Simulation summary

r2SCAN meta-GGA gives Ca2LaIr2 (Immm) an energy above hull (E_hull) of 59 meV/atom, a cohesive energy (E_coh) of 4.95 eV per atom, a DOS(E_F) of 0.48 per eV per atom, a bare electronic specific heat coefficient γ of 5.60 mJ/(mol K²), a crystallographic density D_x of 8.24 g/cm^3 and a ΔE_f with SOC of -0.459 eV per atom.
r²SCAN+rVV10 gives Ba3AlO (Pm-3m, No. 221) an energy above hull (E_hull) of 17 meV/atom, a cohesive energy (E_coh) of 3.90 eV per atom, a DOS(E_F) of 0.69 per eV per atom, a bare electronic specific heat coefficient γ of 8.20 mJ/(mol K²) and a crystallographic density D_x of 4.69 g/cm^3.
r2SCAN meta-GGA gives Sc3Ni2Zn9 (Immm) an energy above hull (E_hull) of 34 meV/atom, a cohesive energy (E_coh) of 2.81 eV per atom, a DOS(E_F) of 0.64 per eV per atom, a bare electronic specific heat coefficient γ of 21.3 mJ/(mol K²) and a crystallographic density D_x of 6.53 g/cm^3.
r²SCAN, harmonic predicts that hexagonal Y2O2S (P-3m1) has a high-to-low edge ratio of the lowest-lying vibrational band gap at the r2SCAN level (1 if no gap opens) of 1, an E_ZPE (r2SCAN) of 53.5 meV/atom and a vibrational entropy S_vib at 298 K (r2SCAN) of 109.5 J/(mol K).
r2SCAN meta-GGA predicts that Ca2Ni2Ag (Immm, No. 71) has an energy above hull (E_hull) of 76 meV/atom, a cohesive energy (E_coh) of 3.39 eV per atom, a DOS(E_F) of 0.40 per eV per atom, a bare electronic specific heat coefficient γ of 4.75 mJ/(mol K²) and a crystallographic density D_x of 5.19 g/cm^3.
r2SCAN meta-GGA predicts that BaAlSi4O3N5 (Cmc2_1, No. 36) has a phonon contribution to the entropy (T = 50 K) of 17 J/(mol K), a phonon contribution to the entropy (T = 100 K) of 49 J/(mol K), a phonon contribution to the entropy (T = 200 K) of 125 J/(mol K), a phonon contribution to the entropy (T = 298 K) of 197 J/(mol K), a phonon contribution to the entropy (T = 600 K) of 377 J/(mol K) and a phonon contribution to the entropy (T = 1000 K) of 536 J/(mol K).
PET-OMat, by thermodynamic integration gives Sc5Ni2Sb (I4/mcm, No. 140) a uMLIP-predicted melting point of 1204 K, a heat of fusion by a universal potential of 107.2 kJ/mol and a solid-to-liquid volume change predicted by a foundation-model potential of 2.3 %.
r2SCAN meta-GGA gives Sr2Cu3Zn5 (P-4m2, No. 115) an energy above hull (E_hull) of 68 meV/atom, a cohesive energy (E_coh) of 2.41 eV per atom, a DOS(E_F) of 0.41 per eV per atom, a bare electronic specific heat coefficient γ of 9.6 mJ/(mol K²) and a crystallographic density D_x of 6.05 g/cm^3.
PBEsol+DMFT gives NiAuPd3Ga (P-6m2, No. 187) an electronic specific heat coefficient C_el/T of 8.568 mJ/(mol K²).
r²SCAN+U predicts that Sr3Cr(BO3)3 (R-3) has a heat capacity at 50 K and constant volume of 38 J/(mol K), a heat capacity at 100 K and constant volume of 115 J/(mol K), a heat capacity at 200 K and constant volume of 211 J/(mol K), a heat capacity at 298 K and constant volume of 266 J/(mol K), a heat capacity at 600 K and constant volume of 344 J/(mol K) and a heat capacity at 1000 K and constant volume of 376 J/(mol K).
PBEsol+DMFT gives NbWCo10Pt2Al2 (Imm2, No. 44) an electronic specific heat coefficient C_el/T of 96.13 mJ/(mol K²).
r2SCAN meta-GGA predicts that LaY4Se5 (R-3m, No. 166) has an energy above hull (E_hull) of 3 meV/atom, a cohesive energy (E_coh) of 5.36 eV per atom, a DOS(E_F) of 0.53 per eV per atom, a bare electronic specific heat coefficient γ of 12.6 mJ/(mol K²) and a crystallographic density D_x of 5.97 g/cm^3.
PBEsol+DMFT gives V3B4 (Immm, No. 71) an electronic specific heat coefficient C_el/T of 7.903 mJ/(mol K²).
r2SCAN meta-GGA predicts that Sr3Al2Sn4 (C2/m, No. 12) has an energy above hull (E_hull) of 4 meV/atom, a cohesive energy (E_coh) of 3.40 eV per atom, a DOS(E_F) of 0.07 per eV per atom, a bare electronic specific heat coefficient γ of 1.53 mJ/(mol K²), a crystallographic density D_x of 4.91 g/cm^3 and a ΔE_f with SOC of -0.552 eV per atom.
harmonic phonons (r²SCAN, with PBEsol+U's Born charges) gives Gd2W3O12 (P2_13, No. 198) a high-to-low edge ratio of the lowest-lying vibrational band gap at the r2SCAN level (1 if no gap opens) of 1.32, an E_ZPE (r2SCAN) of 66.4 meV/atom, a vibrational entropy S_vib at 298 K (r2SCAN) of 449 J/(mol K) and an isochoric heat capacity at 298 K from r2SCAN harmonic lattice dynamics of 323 J/(mol K). In the lab, Gd2W3O12 (C2/c) shows a standard entropy of 385 J/(mol K) (298 K).
r²SCAN+rVV10 predicts that ZrH2Cl3 (P6_3/mmc, No. 194) has an energy above hull (E_hull) of 39 meV/atom, a cohesive energy (E_coh) of 3.83 eV per atom, a DOS(E_F) of 0.07 per eV per atom, a bare electronic specific heat coefficient γ of 0.96 mJ/(mol K²) and a crystallographic density D_x of 2.49 g/cm^3.
r²SCAN+U gives Mn2IrO6 (Pnnm, No. 58) an energy above hull (E_hull) of 74 meV/atom, a DOS(E_F) of 0.04 per eV per atom, a bare electronic specific heat coefficient γ of 0.90 mJ/(mol K²), a crystallographic density D_x of 7.18 g/cm^3 and a ΔE_f with SOC of -1.506 eV per atom.
r²SCAN+rVV10 gives Rb(O2)3F2 (C2/m) an energy above hull (E_hull) of 76 meV/atom, a cohesive energy (E_coh) of 2.85 eV per atom, a DOS(E_F) of 0.46 per eV per atom, a bare electronic specific heat coefficient γ of 9.81 mJ/(mol K²) and a crystallographic density D_x of 2.56 g/cm^3.
r2SCAN meta-GGA predicts that Sc6As5S (C2/m, No. 12) has an energy above hull (E_hull) of 0.0 meV/atom, a cohesive energy (E_coh) of 5.16 eV per atom, a DOS(E_F) of 0.18 per eV per atom, a bare electronic specific heat coefficient γ of 5.2 mJ/(mol K²) and a crystallographic density D_x of 4.67 g/cm^3.
r2SCAN meta-GGA gives Hf2Rh2Sn (P4/mbm, No. 127) an energy above hull (E_hull) of 32 meV/atom, a cohesive energy (E_coh) of 6.18 eV per atom, a DOS(E_F) of 0.26 per eV per atom, a bare electronic specific heat coefficient γ of 3.05 mJ/(mol K²), a crystallographic density D_x of 12.34 g/cm^3 and a ΔE_f with SOC of -0.810 eV per atom.
r2SCAN meta-GGA predicts that AlTaO4 (P2/c) has a wavenumber of the lowest-lying optical phonon at the Brillouin zone centre (negative if imaginary) of 123.7 cm-1, an isotropically averaged linear thermal expansion coefficient (TEC) at room temperature of 4.044 10⁻⁶/K, a Grüneisen constant γ at room temperature of 0.967, a molar heat capacity at constant pressure and 300 K of 104.28 J/(mol K) and an entropy S at T = 298.15 K of 86.76 J/(mol K). As measured, AlTaO4 (C2/m) has a heat capacity of 97.08 J/(mol K) (polycrystal, 273 K, DSC).
r2SCAN meta-GGA predicts that Y4Ru3Pd (P4/mmm, No. 123) has an energy above hull (E_hull) of 18 meV/atom, a cohesive energy (E_coh) of 5.41 eV per atom, a DOS(E_F) of 0.49 per eV per atom, a bare electronic specific heat coefficient γ of 9.20 mJ/(mol K²) and a crystallographic density D_x of 7.98 g/cm^3.
r2SCAN meta-GGA gives Ta6FeAs2 (P-62m, No. 189) an energy above hull (E_hull) of 76 meV/atom, a cohesive energy (E_coh) of 6.75 eV per atom, a DOS(E_F) of 0.61 per eV per atom, a bare electronic specific heat coefficient γ of 13.05 mJ/(mol K²), a crystallographic density D_x of 14.58 g/cm^3 and a ΔE_f with SOC of -0.296 eV per atom.
r2SCAN meta-GGA predicts that Ta3Fe8In (P3m1, No. 156) has an energy above hull (E_hull) of 23 meV/atom, a cohesive energy (E_coh) of 5.34 eV per atom, a DOS(E_F) of 0.64 per eV per atom, a bare electronic specific heat coefficient γ of 18.1 mJ/(mol K²), a crystallographic density D_x of 11.22 g/cm^3 and a ΔE_f with SOC of -0.043 eV per atom.
r2SCAN meta-GGA predicts that Sc2Co2Sn (Immm) has an energy above hull (E_hull) of 81 meV/atom, a cohesive energy (E_coh) of 4.53 eV per atom, a DOS(E_F) of 0.47 per eV per atom, a bare electronic specific heat coefficient γ of 5.55 mJ/(mol K²), a crystallographic density D_x of 6.28 g/cm^3 and a ΔE_f with SOC of -0.376 eV per atom.
a learned potential, harmonic, at constant volume, without any electrons' part, on a structure that the potential relaxed and DFT didn't predicts that Al23SnB8N32 (P1, No. 1) has a MLIP harmonic C_V(298 K) of 896 J/(mol K).
r2SCAN meta-GGA predicts that MgPt (Pm-3m, No. 221) has an energy above hull (E_hull) of 31 meV/atom, a cohesive energy (E_coh) of 4.58 eV per atom, a DOS(E_F) of 0.45 per eV per atom, a bare electronic specific heat coefficient γ of 2.14 mJ/(mol K²), a crystallographic density D_x of 11.81 g/cm^3 and a ΔE_f with SOC of -0.840 eV per atom. When MgPt (P213) is measured, the formation enthalpy is -157 kJ/mol (at 298 K, by solution calorimetry).
r²SCAN+U gives FeCrTeO6 (P4_2nm, No. 102) a heat capacity at 50 K and constant volume of 11.7 J/(mol K), a heat capacity at 100 K and constant volume of 50.4 J/(mol K), a heat capacity at 200 K and constant volume of 119.7 J/(mol K), a heat capacity at 298 K and constant volume of 160.2 J/(mol K), a heat capacity at 600 K and constant volume of 204.3 J/(mol K) and a heat capacity at 1000 K and constant volume of 216.9 J/(mol K).
r2SCAN meta-GGA predicts that Ag4SnSb (P4mm) has an energy above hull (E_hull) of 69 meV/atom, a cohesive energy (E_coh) of 2.82 eV per atom, a DOS(E_F) of 0.29 per eV per atom, a bare electronic specific heat coefficient γ of 4.08 mJ/(mol K²), a crystallographic density D_x of 8.96 g/cm^3 and a ΔE_f with SOC of 0.064 eV per atom.
r2SCAN meta-GGA gives MgHfCo2 (Fm-3m, No. 225) an energy above hull (E_hull) of 78 meV/atom, a cohesive energy (E_coh) of 4.53 eV per atom, a DOS(E_F) of 0.37 per eV per atom, a bare electronic specific heat coefficient γ of 3.44 mJ/(mol K²), a crystallographic density D_x of 9.10 g/cm^3 and a ΔE_f with SOC of -0.152 eV per atom.
r2SCAN meta-GGA predicts that Pt2Ag2B (P4/mbm) has an energy above hull (E_hull) of 0.0 meV/atom, a cohesive energy (E_coh) of 4.85 eV per atom, a DOS(E_F) of 0.13 per eV per atom, a bare electronic specific heat coefficient γ of 1.55 mJ/(mol K²), a crystallographic density D_x of 13.37 g/cm^3 and a ΔE_f with SOC of -0.169 eV per atom.
r2SCAN meta-GGA gives LaNiSb (F-43m, No. 216) a phonon contribution to the entropy (T = 50 K) of 17.4 J/(mol K), a phonon contribution to the entropy (T = 100 K) of 50.7 J/(mol K), a phonon contribution to the entropy (T = 200 K) of 96.3 J/(mol K), a phonon contribution to the entropy (T = 298 K) of 125.1 J/(mol K), a phonon contribution to the entropy (T = 600 K) of 176.7 J/(mol K) and a phonon contribution to the entropy (T = 1000 K) of 214.8 J/(mol K).